r2SCAN+rVV10 with HSE06 band edges predicts that substitutional carbon on the antimony site (C(Sb)) in KCdSb [P4/nmm, #129] has a unpaired electrons (charge 0) of 1 and a unpaired electrons (charge -1) of 0.00.
r2SCAN+U+rVV10 shifted to the HSE06 gap predicts that Cs3CoBr5 [I4/mcm, #140] has a refractive index at 589 nm (across c) of 1.74 and a refractive index at 589 nm (along c) of 1.75.
TASK gives a neutral selenium vacancy defect (Vac(Se)) (site 3 of 4) in Ba2SiSe5 [Cm, #8] (32-atom cell) a theoretical widest gap near the Fermi level of 1.926 eV and a theoretical gap between filled and empty levels of 1.926 eV.
r²SCAN gives Cu4Ga3Ge [R3, #146] a volume of 14 Å³ per atom.
When Hf6PtAl2 (P-62m) at ambient pressure is measured, a = 7.905, c = 3.344 Å (polycrystal, X-ray powder diffraction). r²SCAN predicts that Hf6PtAl2 [P-62m, #189] (at 4 GPa) has a lattice constant a of 7.846 Å, a lattice constant c of 3.302 Å, a density of 12.46 g/cm³, a mean distance to the nearest neighbour of 2.806 Å, a shortest distance from Pt to its first shell of neighbours of 2.677 Å and a longest distance from Pt to its first shell of neighbours of 2.677 Å.
r2SCAN+rVV10 predicts that ordered Cs1.5K0.5TlH3 [P-3m1, #164] has an electron density of states mass of 0.62 m_e, an effective density of conduction states at 300 K of 1.2e+19 per cm³, a distance to the next conduction band of 1.33 eV, a hole mass of 0.63 m_e, a hole density of states mass of 0.74 m_e and an effective density of valence states at 300 K of 1.6e+19 per cm³.
HSE06 predicts that a vacancy–silicon defect pair (Vac(O)–Si(Y)) in cubic yttrium(III) oxide [Ia-3, #206] has a metastable transition level above valence band (-2/-3) of 4.98 eV and a metastable transition level below conduction band (-2/-3) of 0.68 eV.
r2SCAN with HSE06 band edges gives interstitial copper (Cu(i)) in B4 zinc(II) oxide a unpaired electrons (charge +2) of 1 and a unpaired electrons (charge +1) of 0.00.
r2SCAN+rVV10 gives Ba2LaGaS5 [P-1, #2] (remark: without LO-TO splitting) a highest zone-center phonon of 378 cm⁻¹.
r²SCAN predicts that BeSnN2 [Pna21, #33] has a mean phonon frequency (Be) of 574 cm-1, a mean phonon frequency (Sn) of 194 cm-1 and a mean phonon frequency (N) of 563 cm-1.
r²SCAN predicts that aluminium niobate [C2/m, #12] has an electron density of states mass of 2.2 m_e, an effective density of conduction states at 300 K of 8.3e+19 per cm³, a distance to the next conduction band of 0.03 eV, a hole mass of 8.6 m_e, a hole density of states mass of 9.0 m_e and an effective density of valence states at 300 K of 6.8e+20 per cm³.
r²SCAN predicts that ordered Mg0.25Zn0.75S0.25Te0.75 [R3m, #160] has a lowest optical phonon at the zone centre (negative if imaginary) of 59.65 cm⁻¹, a mean electronic relative permittivity of 6.629 and a long-wavelength refractive index (mean over directions) of 2.575.
r2SCAN+rVV10 predicts that ML Bi2Se3 in contact with Sc (0001) (remark: the sheet didn't stay whole) has a unrelaxed work of separation of 5.770 J/m², a spacing of 1.786 Å, a work function of the contact of 3.746 eV and a change of vacuum level on adding the sheet of 1.348 eV.
r2SCAN with HSE06 band edges gives substitutional copper on the zinc site (Cu(Zn)) in Zn3P2S8 [P-4n2, #118] (site 2a at 0 0 0) (remark: further charges may be stable) a zero phonon line (electron capture at charge 0) of 2.56 eV, a relaxation energy (electron capture at charge 0) of 0.24 eV, a mean phonon energy (electron capture at charge 0) of 42 meV, a lower bound on the Huang Rhys factor (electron capture at charge 0) of 5.6, a classical barrier to nonradiative capture (electron capture at charge 0) of 5.67 eV and an emission peak if radiative (electron capture at charge 0) of 2.32 eV.
r²SCAN predicts that Fr2Zn5(HPO4)6·4H2O [P-1, #2] has a volume of 12 Å³ per atom.
r2SCAN + spin-orbit coupling gives VRhPtZn [P4mm] an orbital moments (spins along c, V) of 0.023 μB, an orbital moments (spins along c, Rh) of 0.003 μB and an orbital moments (spins along a, Rh) of 0.010 μB.
r²SCAN predicts that ZnRuO4 [Cmmm] has a density of 6.04 g/cm³, an energy above competing phases of 78 meV/atom, a cohesive energy of 4.28 eV/atom and a states at Fermi level of 0.14 per eV per atom.
r2SCAN with HSE06 band edges gives a calcium vacancy defect (Vac(Ca)) in CaZn2As2 [P-3m1, #164] a transition level above valence band (0/-1) of 0.01 eV, a transition level below conduction band (0/-1) of 1.27 eV, a transition level above valence band (-1/-2) of 0.06 eV and a transition level below conduction band (-1/-2) of 1.22 eV.
PBEsol+DMFT at 600 K with a fixed double counting gives ScMnFe [Cmcm, #63] (double counting: fixed, kelvin: 600) a magnetic ions' share of the states at the poorer edge of the gap by DMFT, taken as 0 if there is no gap or a wide band sets it of 0.00 %.
r2SCAN+U gives Ruddlesden-Popper Sr3Cr2O7 an electrons per atom (filled shells, Cr 3d) of 4.0, a band centre from the valence band top (filled shells, Cr 3d) of -3.42 eV, an electrons per atom (filled shells, O 2p) of 5.1 and a band centre from the valence band top (filled shells, O 2p) of -2.84 eV.
GGA-PBEsol gives CdWSe4 [P2/c, #13] a volume of 24 Å³ per atom.
r²SCAN gives KPb2IrO6 [Pnnm, #58] a magnetic moment of 0.0 μB per atom.
r2SCAN+rVV10 predicts that BaBi3 [Pm-3m, #221] has a magnetic moment of 0.0 μB per atom.
r²SCAN gives KNaLaBiO5 [P4/nmm] a distance to the next valence band of 0.00 eV.
HSE06 predicts that Lu2RhNi3 [R-3m, #166] (remark: without LO-TO splitting) has a highest zone-center phonon of 283 cm⁻¹.
r2SCAN + spin-orbit coupling gives hole carriers in RbErS2 [R-3m, #166] a Seebeck coefficient at 300 K (doping 1e+18 per cm³) of 502 μV/K, a Seebeck coefficient at 300 K (doping 1e+19 per cm³) of 310 μV/K, a Seebeck coefficient at 300 K (doping 1e+20 per cm³) of 154 μV/K and a Seebeck coefficient at 300 K (doping 1e+21 per cm³) of 47 μV/K.
SevenNet-l3i5 (machine-learned potential) gives AlPdNiIn [F-43m] (remark: without LO-TO splitting) a highest zone-center phonon of 205 cm⁻¹.
MACE-MPA-0 (machine-learned potential) gives Y6BiO12 [R-3, #148] (-1.5% biaxial strain in the (11-20) plane) a lowest optical phonon at the zone centre (negative if imaginary) of 107.1 cm⁻¹.
r2SCAN + spin-orbit coupling predicts that Mn2Au6In [C2/m, #12] has a magnetic anisotropy field of 1.2 T, a magnetic hardness parameter of 0.98, a bound on the energy product of 81 kJ/m³ and a spin magnetisation of 0.64 T.
r2SCAN+rVV10 gives the BiZn2O3(OH)3 (001) surface [P21/m, #11] a surface semilocal ionisation energy of 5.71 eV and a surface semilocal electron affinity of 4.32 eV.
r²SCAN gives molybdenum diphosphide [Cmc21, #36] (-1.5% uniaxial strain along [100]) (remark: without LO-TO splitting) a highest zone-center phonon of 534 cm⁻¹.
In the lab, Ta on SiC (4H) shows a Schottky barrier for electrons of 1.1 eV ((0001) face, I-V). r2SCAN with HSE06 band edges predicts that a Ta/4H-SiC (000-1) Schottky junction (remark: this method failed its lab check) has an electron barrier of 0.61 eV and a hole barrier of 2.53 eV.